Simulation summary

Within GGA-PBEsol, cesium bromide (CsBr) [R3m] is found to have a lowest zone-center optical phonon frequency (negative if imaginary) of 44.56 1/cm, a mean coefficient of linear thermal expansion at T = 300 K of 38.49 ppm/°C, a basal-plane linear expansion coefficient α$_{⊥}$ at 300 K of 38.06 ppm/°C, a linear thermal expansion coefficient parallel to the c axis at 300 K of 39.36 ppm/°C, a Grüneisen coefficient at a temperature of 300 K of 1.589 and a molar heat capacity at constant pressure and 300 K of 52.26 J/(mol K). Experimentally, CsBr (CsCl structure, Pm-3m) has a Grüneisen parameter of 1.93 (298 K, thermal expansion data). Experimentally, CsBr (Pm-3m) has a linear thermal expansion coefficient of 47 10⁻⁶/K (300 K) and a heat capacity of 51.76 J/(mol K) (298 K). Experimentally, CsBr (cubic, Pm-3m) has a linear thermal expansion coefficient of 47 10⁻⁶/K (273 K) and a linear thermal expansion coefficient of 48 10⁻⁶/K (single crystal).
Within r²SCAN, Nb2W3Mo [Imma] is found to have a formation energy relative to the convex hull of 39 meV per atom, an E$_{coh}$ per atom of 7.11 eV per atom, a DOS(E$_{F}$) of 0.44 per eV per atom, a bare electronic specific heat coefficient γ of 6.24 mJ/(mol K²), a density of 14.01 g/cm³ and a spin-orbit-corrected formation energy per atom of -0.035 eV per atom.
SrBiSbO$_{6}$ [P-31c] was studied in r²SCAN, where its heat capacity at constant volume (50 K) equals 34.2 J/(mol K), its heat capacity at constant volume (100 K) equals 77.4 J/(mol K), its heat capacity at constant volume (200 K) equals 137.7 J/(mol K), its heat capacity at constant volume (298 K) equals 172.8 J/(mol K), its heat capacity at constant volume (600 K) equals 208.8 J/(mol K) and its heat capacity at constant volume (1000 K) equals 218.7 J/(mol K).
Within r²SCAN, iron germanide (Fe$_{13}$Ge$_{3}$) [Pm-3m] is found to have a formation energy relative to the convex hull of 31 meV per atom, an E$_{coh}$ per atom of 4.55 eV per atom, a DOS(E$_{F}$) of 0.65 per eV per atom, a bare electronic specific heat coefficient γ of 24.6 mJ/(mol K²) and a density of 8.14 g/cm³.
Within PBEsol+DMFT, zirconium iron carbide (ZrFeC$_{2}$) [P4/nmm] is found to have a Sommerfeld parameter γ of 4.672 mJ/(mol K²).
Within r²SCAN, GaAl$_{5}$P$_{3}$Bi$_{3}$ [Pmm2] is found to have a lowest zone-center optical phonon frequency (negative if imaginary) of 29.94 1/cm, a mean coefficient of linear thermal expansion at T = 300 K of 4.206 ppm/°C, a Grüneisen coefficient at a temperature of 300 K of 0.554, a molar heat capacity at constant pressure and 300 K of 267.1 J/(mol K) and a S(298.15 K) of 367.2 J/(mol K).
ErCoGe [Pnma] was studied in PBEsol+DMFT at 600 K with a fixed double counting (remark: 4f levels left out), where its relative DMFT spectral weight of the magnetic ions at the poorer gap edge (taken as 0 for no gap or a gap set by a wide band) equals 0.00 % and its electronic heat capacity coefficient by DMFT equals 6.3 mJ/(mol K²).
Within PBEsol+DMFT, Pt4Rh6LiAu [I4/mmm] is found to have a Sommerfeld parameter γ of 49.43 mJ/(mol K²).
Ni$_{3}$In intermetallic [P6$_{3}$/mmc] (uniaxial strain ∥ [1-100]: -2.4%) was studied in PBEsol+DMFT, where its Sommerfeld parameter γ equals 25.336 mJ/(mol K²). As measured, Ni3In (P63/mmc) has a Sommerfeld coefficient of 51.6 mJ/(mol K²) (with the phonons' share taken from Ni₃Sn, at a low temperature, from the heat capacity, on a sintered polycrystal).
ordered Sr$_{0.75}$Ca$_{0.25}$Zn$_{2}$ [R3m] was studied in r²SCAN, where its formation energy relative to the convex hull equals 78 meV per atom, its E$_{coh}$ per atom equals 1.79 eV per atom, its DOS(E$_{F}$) equals 0.60 per eV per atom, its bare electronic specific heat coefficient γ equals 4.23 mJ/(mol K²) and its density equals 5.28 g/cm³.
BaPtBiSb [Cmcm] was studied in r2SCAN+rVV10, where its formation energy relative to the convex hull equals 0.0 meV per atom, its E$_{coh}$ per atom equals 4.29 eV per atom, its DOS(E$_{F}$) equals 0.35 per eV per atom, its bare electronic specific heat coefficient γ equals 3.32 mJ/(mol K²), its density equals 9.45 g/cm³ and its spin-orbit-corrected formation energy per atom equals -0.851 eV per atom.
Within r²SCAN, La8RuRhPt2 [P2/m] is found to have a formation energy relative to the convex hull of 54 meV per atom, an E$_{coh}$ per atom of 5.19 eV per atom, a DOS(E$_{F}$) of 0.78 per eV per atom, a bare electronic specific heat coefficient γ of 22.2 mJ/(mol K²), a density of 7.19 g/cm³ and a spin-orbit-corrected formation energy per atom of -0.628 eV per atom.
Within PET-OMAD-S (machine-learned potential), copper indium telluride (CuInTe$_{2}$) [R3m] is found to have a lowest zone-center optical phonon frequency (negative if imaginary) of 27.16 1/cm, a mean coefficient of linear thermal expansion at T = 300 K of 8.558 ppm/°C, a basal-plane linear expansion coefficient α$_{⊥}$ at 300 K of 1.343 ppm/°C, a linear thermal expansion coefficient parallel to the c axis at 300 K of 22.99 ppm/°C, a Grüneisen coefficient at a temperature of 300 K of 0.877 and a molar heat capacity at constant pressure and 300 K of 97.52 J/(mol K). As measured, CuInTe2 (I-42d) has a linear thermal expansion coefficient of 7.1 10⁻⁶/K. As measured, CuInTe2 (chalcopyrite, I-42d) has a linear thermal expansion coefficient of 7.1 10⁻⁶/K (300 K).
rhombohedral Ag6RuF12 [R-3] was studied in r²SCAN, where its phonon entropy at 50 K equals 112 J/(mol K), its phonon entropy at 100 K equals 266 J/(mol K), its phonon entropy at 200 K equals 500 J/(mol K), its phonon entropy at 298 K equals 663 J/(mol K), its phonon entropy at 600 K equals 975 J/(mol K) and its phonon entropy at 1000 K equals 1212 J/(mol K).
hafnium carbide (Hf$_{2}$C) [R-3m] was studied in GGA-PBEsol, where its lowest zone-center optical phonon frequency (negative if imaginary) equals 141.6 1/cm, its mean coefficient of linear thermal expansion at T = 300 K equals 5.167 ppm/°C, its Grüneisen coefficient at a temperature of 300 K equals 1.046, its molar heat capacity at constant pressure and 300 K equals 62.97 J/(mol K) and its S(298.15 K) equals 81.42 J/(mol K).
Within r²SCAN, Zn$_{2}$(BO$_{3}$)(OH) [P2$_{1}$] is found to have a heat capacity at constant volume (50 K) of 25.6 J/(mol K), a heat capacity at constant volume (100 K) of 57.6 J/(mol K), a heat capacity at constant volume (200 K) of 99.2 J/(mol K), a heat capacity at constant volume (298 K) of 125.6 J/(mol K), a heat capacity at constant volume (600 K) of 164.0 J/(mol K) and a heat capacity at constant volume (1000 K) of 181.6 J/(mol K).
Within GGA-PBEsol, lithium oxide (Li$_{2}$O) [Fm-3m] is found to have a mean coefficient of linear thermal expansion at T = 300 K of 19.61 ppm/°C, a Grüneisen coefficient at a temperature of 300 K of 1.357, a molar heat capacity at constant pressure and 300 K of 53.67 J/(mol K) and a S(298.15 K) of 36.42 J/(mol K). As measured, Li2O (Fm-3m) has a linear thermal expansion coefficient of 33.6 10⁻⁶/K (300 to 1280 K, mean linear coefficient), a heat capacity of 54.1 J/(mol K) (298 K) and a standard entropy of 37.7 J/(mol K) (cubic, 298 K).
Within r²SCAN, ZrPd$_{9}$Au$_{2}$ intermetallic [P4/mmm] is found to have a formation energy relative to the convex hull of 15 meV per atom, an E$_{coh}$ per atom of 4.47 eV per atom, a DOS(E$_{F}$) of 0.72 per eV per atom, a bare electronic specific heat coefficient γ of 20.4 mJ/(mol K²), a density of 12.7 g/cm³ and a spin-orbit-corrected formation energy per atom of -0.350 eV per atom.
PdCd$_{7}$Si$_{8}$As$_{4}$P$_{12}$ [P1] was studied in r2SCAN, harmonic, at constant volume, where its isochoric heat capacity at 298 K from r2SCAN harmonic lattice dynamics equals 691 J/(mol K).
Within r²SCAN, aluminum chromium rhodium oxide (AlCrRhO$_{6}$) [P4$_{2}$nm] is found to have a phonon entropy at 50 K of 2.7 J/(mol K), a phonon entropy at 100 K of 18.0 J/(mol K), a phonon entropy at 200 K of 69.3 J/(mol K), a phonon entropy at 298 K of 124.2 J/(mol K), a phonon entropy at 600 K of 252.0 J/(mol K) and a phonon entropy at 1000 K of 360.0 J/(mol K).
sodium palladium oxide (Na$_{2}$PdO$_{2}$) [R-3m] was studied in PBEsol+DMFT, where its Sommerfeld parameter γ equals 11.685 mJ/(mol K²).
Within PBEsol+DMFT, a (100)-oriented surface of RuCo$_{2}$Ni$_{2}$ intermetallic [C2/m] (3.6 Å thick film) is found to have a Sommerfeld parameter γ of 87.35 mJ/(mol K²).
Within r²SCAN, ScCuAg$_{2}$ intermetallic [I-4m2] is found to have a formation energy relative to the convex hull of 109 meV per atom, an E$_{coh}$ per atom of 3.55 eV per atom, a DOS(E$_{F}$) of 0.40 per eV per atom, a bare electronic specific heat coefficient γ of 3.72 mJ/(mol K²) and a density of 8.05 g/cm³.
chromium iodide (CrI$_{3}$) [C2/m] was studied in r2SCAN+U+rVV10, where its heat capacity at constant volume (50 K) equals 49.2 J/(mol K), its heat capacity at constant volume (100 K) equals 76.8 J/(mol K), its heat capacity at constant volume (200 K) equals 92.4 J/(mol K), its heat capacity at constant volume (298 K) equals 96.4 J/(mol K), its heat capacity at constant volume (600 K) equals 98.8 J/(mol K) and its heat capacity at constant volume (1000 K) equals 99.6 J/(mol K).